r2SCAN gives Zn3Mo2O9 (P2_1/m, monoclinic) (remark: without LO-TO splitting) a highest phonon wavenumber at q = 0 (without LO–TO splitting) of 975 1/cm.

PBE0 gives Na2AgCl3 (Immm, orthorhombic) (-2% (001) biaxial strain) (remark: without LO-TO splitting) a highest phonon wavenumber at q = 0 (without LO–TO splitting) of 207 1/cm.

r2SCAN predicts that cesium silver bismuth bromide (Cs2AgBiBr6) (Fm-3m, cubic) (remark: without LO-TO splitting) has a highest phonon wavenumber at q = 0 (without LO–TO splitting) of 174 1/cm. In the lab, it shows a highest zone-centre phonon of 177 cm⁻¹ (by Raman spectroscopy, on a single crystal).

PET-OMat-S (machine-learned potential) predicts that BaP3 (C2/m, monoclinic) (remark: without LO-TO splitting) has a highest phonon wavenumber at q = 0 (without LO–TO splitting) of 423 1/cm.

HSE06 gives Rh3CuIn4 (P4/mmm) (remark: without LO-TO splitting) a highest phonon wavenumber at q = 0 (without LO–TO splitting) of 189 1/cm.

PBEsol gives La3Ga (I4/mmm, tetragonal) (remark: without LO-TO splitting) a highest phonon wavenumber at q = 0 (without LO–TO splitting) of 110 1/cm.

PET-OMat-S (machine-learned potential) gives AgCuTlInTe4 (I-4) (remark: without LO-TO splitting) a highest phonon wavenumber at q = 0 (without LO–TO splitting) of 160 1/cm.

HSE06 predicts that ε-Ag3Sn (remark: without LO-TO splitting) has a highest phonon wavenumber at q = 0 (without LO–TO splitting) of 151 1/cm.

HSE06 gives thallium(I) sulfide (Tl2S) (P-3m1, trigonal) (with the lattice vectors of Tl2Se) (remark: without LO-TO splitting) a highest phonon wavenumber at q = 0 (without LO–TO splitting) of 163 1/cm.

r2SCAN+rVV10 gives rubidium pentasulfide (Rb2S5) (P2_12_12_1, orthorhombic) (remark: without LO-TO splitting) a highest phonon wavenumber at q = 0 (without LO–TO splitting) of 505 1/cm.

HSE06 predicts that FeCo2AlC (P4/mmm, tetragonal) (-2% (100) biaxial strain) (remark: doubtful: the reference from which the result counts may be unsound; without LO-TO splitting) has a highest phonon wavenumber at q = 0 (without LO–TO splitting) of 875 1/cm.

PBEsol predicts that Ga3Al4As7 (I-4m2, tetragonal) (remark: without LO-TO splitting) has a highest phonon wavenumber at q = 0 (without LO–TO splitting) of 386 1/cm.

r2SCANh predicts that potassium tellurite (K2TeO3) (P-3, trigonal) (remark: without LO-TO splitting) has a highest phonon wavenumber at q = 0 (without LO–TO splitting) of 784 1/cm.

PET-OMAD-S (machine-learned potential) gives Pb2BeSSe2 (I4mm) (remark: without LO-TO splitting) a highest phonon wavenumber at q = 0 (without LO–TO splitting) of 610 1/cm.

PET-OMat-S (machine-learned potential) gives UCo4Pb (F-43m, cubic) (remark: without LO-TO splitting) a highest phonon wavenumber at q = 0 (without LO–TO splitting) of 290 1/cm.

PBEsol gives ordered Na0.75Li0.25Se (Amm2, orthorhombic) (remark: without LO-TO splitting) a highest phonon wavenumber at q = 0 (without LO–TO splitting) of 362 1/cm.

PET-MAD-S 1.6 (machine-learned potential) gives Nb6CN5 (P-31m) (remark: without LO-TO splitting) a highest phonon wavenumber at q = 0 (without LO–TO splitting) of 695 1/cm.

PET-OMat-S (machine-learned potential) gives Sr3Zn6Sn3PbGe2 (Fmm2, orthorhombic) (remark: without LO-TO splitting) a highest phonon wavenumber at q = 0 (without LO–TO splitting) of 195 1/cm.

PET-OMat-S+D3(BJ) (machine-learned potential) gives Rb2PdH6 (Fm-3m, cubic) (remark: without LO-TO splitting) a highest phonon wavenumber at q = 0 (without LO–TO splitting) of 1943 1/cm.

r2SCAN gives B3 aluminum antimonide (+1.6% (110) biaxial strain) (remark: without LO-TO splitting) a highest phonon wavenumber at q = 0 (without LO–TO splitting) of 310 1/cm. In the lab, unstrained AlSb (F-43m) shows a highest zone-centre phonon of 319 cm⁻¹ (infrared reststrahlen reflectivity).

PET-OMAD-S+D3(BJ) (machine-learned potential) predicts that YSI (Pmmn, orthorhombic) (remark: doubtful: it relaxed to a cell whose proportions differ from the given one's by over 8%; without LO-TO splitting) has a highest phonon wavenumber at q = 0 (without LO–TO splitting) of 312 1/cm.

r2SCAN+U predicts that PrCrTeO6 (P-31c, trigonal) (remark: without LO-TO splitting) has a highest phonon wavenumber at q = 0 (without LO–TO splitting) of 735 1/cm.

PBEsol gives cesium tellurate (Cs2TeO4) (I4/mmm, tetragonal) (remark: without LO-TO splitting) a highest phonon wavenumber at q = 0 (without LO–TO splitting) of 722 1/cm.

r2SCAN predicts that Sc2Si3 (Fdd2, orthorhombic) (remark: without LO-TO splitting) has a highest phonon wavenumber at q = 0 (without LO–TO splitting) of 384 1/cm.

r2SCAN gives RuSi2 (Cmce, orthorhombic) (remark: without LO-TO splitting) a highest phonon wavenumber at q = 0 (without LO–TO splitting) of 476 1/cm.

SevenNet-l3i5 (machine-learned potential) predicts that BaSrRhH5 (Imm2, orthorhombic) (remark: without LO-TO splitting) has a highest phonon wavenumber at q = 0 (without LO–TO splitting) of 1564 1/cm.

r2SCAN+U predicts that Mn3Nb6O11 (P-3m1, trigonal) (remark: without LO-TO splitting) has a highest phonon wavenumber at q = 0 (without LO–TO splitting) of 683 1/cm.

PBEsol predicts that orthorhombic tridymite (silica) (C222_1, orthorhombic) (+1% (100) biaxial strain) (remark: without LO-TO splitting) has a highest phonon wavenumber at q = 0 (without LO–TO splitting) of 1228 1/cm. Measurements on unstrained SiO2 (P42/mnm) find a highest zone-centre phonon of 966.2 cm⁻¹ (Raman).

PET-OMat-S (machine-learned potential) predicts that La2Pd4InAl (P-3m1) (remark: without LO-TO splitting) has a highest phonon wavenumber at q = 0 (without LO–TO splitting) of 227 1/cm.

PBEsol gives yttrium dialuminide (YAl2) (P6/mmm, hexagonal) (remark: without LO-TO splitting) a highest phonon wavenumber at q = 0 (without LO–TO splitting) of 362 1/cm.

EAM (force field) gives Co5Al (P4/mmm) (remark: doubtful: it relaxed to a cell whose proportions differ from the given one's by over 8%; without LO-TO splitting) a highest phonon wavenumber at q = 0 (without LO–TO splitting) of 312 1/cm.

AM05 predicts that Mg2BiS (R-3m, rhombohedral) (remark: without LO-TO splitting) has a highest phonon wavenumber at q = 0 (without LO–TO splitting) of 303 1/cm.